DFT results

Within r²SCAN, monoclinic strontium copper sulfide (Sr2Cu2S3) (#12) is found to have a mean phonon frequency ⟨ω⟩ for Sr atoms of 120 1/cm, a mean phonon frequency ⟨ω⟩ for Cu atoms of 115 1/cm and a mean phonon frequency ⟨ω⟩ for S atoms of 228 1/cm.

Within r²SCAN+rVV10, Fm-3m TaC(100) on Cmcm TiSi2(010) is found to have a work of separation of 2.59 J/m^2, a closest atomic contact across the interface of 1.94 angstrom and a CPD of -0.20 eV.

hexagonal RaHg5 intermetallic (#191) was studied in r²SCAN, where its Drude plasma energy ħΩ_p equals 4.39 eV, its rms band velocity at the Fermi level equals 7.65 ×10⁵ m/s, its ρλ equals 21.3 ×10⁻¹⁶ Ω m², its plasma frequency along the direction where it is lowest equals 3.45 eV, its ħω_p (max) equals 4.79 eV and its ρλ product along the best axis equals 18.9 ×10⁻¹⁶ Ω m².

RbCuAl(PO4)2 (P21/c) was studied in r²SCAN, where its volume equals 12.7 A^3/atom.

cubic GeSi2N4 (#227) (external pressure of 7.5 GPa) was studied in r²SCAN, where its lowest optical-branch frequency at the BZ center (negative for an imaginary mode) equals 270.1 1/cm, its average lattice thermal conductivity at 300 K equals 107.9 W m-1 K-1 and its lattice thermal conductivity (κxx + κyy + κzz)/3 at 300 K with one isotope per element equals 120.4 W m-1 K-1.

orthorhombic Ta6W5Mo intermetallic (#71) was studied in GGA-PBEsol, where its lowest optical-branch frequency at the BZ center (negative for an imaginary mode) equals 117.7 1/cm.

Ge_Si–O_i in β-silicon nitride (#176) was studied in HSE, where its total magnetic moment in charge state 0 equals 0 μB.

In the lab, unstrained ZnSiO3 (C2/c) shows a volume of 11.05 Å³/atom (diffraction). ZnSiO3 (R32) (-1% biaxial strain in the (0001) plane) was studied in GGA-PBEsol, where its volume equals 8.8 A^3/atom.

orthorhombic calcium lanthanum chromium oxide (CaLaCr2O6) (#31) was studied in r²SCAN, where its mass density equals 5.67 g/cm³, its ΔE vs. competing phases equals 11 meV atom⁻¹ and its cohesive energy per atom equals 5.94 eV atom⁻¹.

Within r²SCAN, tetragonal Ti4RhIr intermetallic (#123) is found to have an imaginary part of the interband dielectric function at 0.5 eV of 45, an imaginary part of the interband dielectric function at 0.75 eV of 48, an imaginary part of the interband dielectric function at 1 eV of 46, an imaginary part of the interband dielectric function at 1.25 eV of 35, an imaginary part of the interband dielectric function at 1.5 eV of 29 and an imaginary part of the interband dielectric function at 2 eV of 34.

Within HSE06+SOC, AlAs/ZnS0.75Te0.25 on GaAs(110) is found to have a hole barrier from AlAs into ZnS0.75Te0.25 of 0.322 eV, a calculated energy gap of AlAs of 1.97 eV and a calculated energy gap of ZnS0.75Te0.25 of 2.09 eV.

monoclinic strontium iron tungsten oxide (Sr5Fe4WO15) (#12) was studied in r²SCAN+U, where its net spin moment equals 0.32 μ_B/atom.